{"compound": "B4PNSb2", "space_group": "R3m", "method": "r2SCAN", "lowest optical phonon at the zone centre (negative if imaginary) [cm⁻¹]": -215.9}
{"compound": "Y3CuGa3Ge2", "space_group": "P-62m", "method": "r2SCAN", "shear modulus [GPa]": 45.5, "Young's modulus [GPa]": 116, "Poisson ratio": 0.27, "density [g/cm³]": 6.45, "hydrostatic bulk modulus [GPa]": 84.4, "universal anisotropy index": 0.68}
{"compound": "Ni5CuIn2", "space_group": "Pbam", "method": "r2SCAN", "field gradient Vzz (Cu) [×10²¹ V/m²]": -3.33, "field gradient's asymmetry (Cu)": 0.16, "quadrupole coupling size (Cu) [MHz]": 17.7, "highest NQR line (Cu) [MHz]": 8.90, "field gradient Vzz (In) [×10²¹ V/m²]": -0.76, "field gradient's asymmetry (In)": 0.28}
{"compound": "SnSb", "space_group": "I4mm", "method": "r2SCAN+rVV10", "remark": "metallic, and in good metals electrons carry most of the heat", "bulk over shear modulus": 1.76, "longitudinal sound speed [km/s]": 3.61, "transverse sound speed [km/s]": 2.06, "mean sound speed [km/s]": 2.29, "Debye temperature [K]": 220, "minimum lattice thermal conductivity [W/(m K)]": 0.45, "observed": "SnSb (rhombohedral, incommensurately modulated superlattice, R-3m): Debye temperature 208 K (calorimetric, specific heat)"}
{"compound": "InGa14Sn", "space_group": "Amm2", "method": "r2SCAN", "states at Fermi level with spin-orbit coupling [per eV per atom]": 0.36}
{"compound": "film of Mg(0001) on Ti3AlC(100)", "method": "r2SCAN+rVV10", "work of separation [J/m²]": 2.03, "shortest distance across [Å]": 2.19, "contact potential [eV]": -0.554}
{"compound": "CaS(100) with an Au(110) overlayer, fit 2", "method": "r2SCAN+rVV10 with HSE06 band edges", "remark": "this method failed a lab check: a barrier's change between two metals on one substrate", "electron barrier [eV]": 1.30, "hole barrier [eV]": 2.09}
{"compound": "GdIrBr6", "space_group": "C2", "method": "r2SCAN+rVV10", "calculated layer band gap [eV]": 2.36, "calculated layer least direct gap within one spin [eV]": 2.39, "calculated layer band gap with spin-orbit coupling [eV]": 2.09}
{"compound": "PdPt15Zn4", "space_group": "P4/mmm", "method": "r2SCAN", "mean Bader basin volume (Pd) [Å³]": 13.5, "mean Bader basin volume (Pt) [Å³]": 16.3, "mean Bader basin volume (Zn) [Å³]": 9.7}
{"compound": "Ba4Os6O18Cl", "space_group": "I23", "method": "r2SCAN", "electrons per atom (filled shells, Cl 3p)": 5.7, "band centre from the Fermi level (filled shells, Cl 3p) [eV]": -3.18}
{"compound": "Ca2MgPtO6", "space_group": "P21/c", "method": "r2SCAN", "elastic constant (C44) [GPa]": 84.1, "elastic constant (C55) [GPa]": 66.2, "elastic constant (C66) [GPa]": 67.8, "elastic constant (C15) [GPa]": -3.8, "elastic constant (C25) [GPa]": -0.4, "elastic constant (C35) [GPa]": -0.7}
{"compound": "Mg3IrZn8", "space_group": "Cm", "system": "neutral Mg vacancy (next to 1 Ir, 3 Mg and 12 Zn), 36-atom cell", "method": "r2SCAN", "mean outward shift of the defect site's first shell of neighbours [Å]": -0.024, "largest shift of a host atom [Å]": 0.100}
{"compound": "non-crystalline zinc aluminum silicon oxide (Zn0.37Al0.36Si0.27O1.45)", "method": "r2SCAN", "remark": "a learned potential made the glass", "static dielectric constant": 8.231}
{"compound": "Pt4In3Sn", "space_group": "I4/mmm", "method": "PET-OMAD-S (machine-learned potential)", "formation energy [eV/atom]": -0.34}
{"compound": "ordered In0.25Ga0.75Te0.5S0.5", "space_group": "P3m1", "method": "PET-OMat-S+D3(BJ) (machine-learned potential)", "lowest optical phonon at the zone centre (negative if imaginary) [cm⁻¹]": 13.82}
{"compound": "Ba2La4FeCo", "space_group": "R3m", "system": "2 + 2 superlattice", "method": "PBEsol", "volume [Å³/atom]": 34.0}
{"compound": "PdPtZn3Sn2", "space_group": "P63/mmc", "method": "r2SCAN", "formation energy [eV/atom]": -0.41}
{"compound": "Tl4Dy3TmS8", "space_group": "R-3m", "method": "r2SCAN+rVV10", "formation energy [eV/atom]": -1.74}
{"compound": "ordered KRhSe1.5S0.5", "space_group": "Cm", "method": "PBEsol+DMFT", "largest lasting moment of a d shell in the paramagnet [μB]": 0.000, "largest instantaneous moment of a d shell [μB]": 1.162}
{"compound": "Ta6W", "space_group": "C2/m", "method": "r2SCAN", "width of hyperbolic range [eV]": 0.00, "mean interband ε2 from 800 to 2500 nm": 27}
{"compound": "V3Al4", "space_group": "Immm", "method": "r2SCAN", "remark": "without LO-TO splitting", "highest zone-center phonon frequency [cm-1]": 430}
{"compound": "alpha-quartz SiO2", "space_group": "P3221", "system": "V_Si–F_O center", "method": "HSE06", "remark": "F_O–v_Si(-3) may not be converged; v_Si(-4) may not be converged", "binding energy (positive if they attract) (Fermi level at the conduction band's bottom) [eV]": 1.31}
{"compound": "inverse spinel NiFe2O4", "space_group": "Imma", "system": "Au substituting for Ni, 1 in 4", "method": "r2SCAN", "lattice constant b [Å]": 5.963, "lattice constant c [Å]": 8.590, "mean distance from the doped site to its 6 nearest neighbours [Å]": 2.232}
{"compound": "non-crystalline Ge-Se-As-Te (31 at.% Se, 11 at.% As and 9 at.% Te, balance Ge)", "method": "r2SCAN+rVV10", "remark": "a learned potential made the glass", "density [g/cm³]": 4.965, "Young's modulus [GPa]": 35.835, "mean coordination": 3.110, "mean bond length [Å]": 2.504, "formation energy [eV/atom]": -0.026}
{"compound": "GaNbO4", "space_group": "C2/m", "system": "+1.5% biaxial strain in the (001) plane", "method": "r2SCAN", "mean electron effective mass [m_e]": 1.90}
{"compound": "Cs3Nd2TbTe6", "space_group": "C2/m", "method": "r2SCAN+rVV10", "distance to the next valence band [eV]": 0.00}
{"compound": "K4Sc3PaS8", "space_group": "R-3m", "method": "r2SCAN", "volume [Å³/atom]": 24.0}
{"compound": "AlB3P2As2", "space_group": "P3m1", "method": "HSE06", "lowest optical phonon at the zone centre (negative if imaginary) [cm⁻¹]": 72.28}
{"compound": "PbCdSn2Se4", "space_group": "I4/mmm", "method": "SCAN+rVV10", "remark": "doubtful: it includes the strain energy of another functional's geometry", "formation energy [eV/atom]": -0.46}
{"compound": "LuAl", "space_group": "Pm-3m", "method": "PBEsol", "formation energy [eV/atom]": -0.39}
{"compound": "ordered AgAlSe0.5S1.5", "space_group": "C2", "system": "S_Al defect, in the growth that favours it most", "method": "r2SCAN with HSE06 band edges", "formation energy with Fermi level at valence band top (charge +2) [eV]": 2.76, "formation energy with Fermi level at valence band top (charge +1) [eV]": 2.56, "formation energy with Fermi level at valence band top (charge 0) [eV]": 3.27, "formation energy with Fermi level at valence band top (charge -1) [eV]": 4.52, "formation energy with Fermi level at valence band top (charge -2) [eV]": 6.77, "formation energy with Fermi level at valence band top (charge -3) [eV]": 9.21}
{"compound": "YBiTe3", "space_group": "P21/m", "method": "r2SCAN+rVV10", "isochoric specific heat at 298 K [J/(g K)]": 0.179}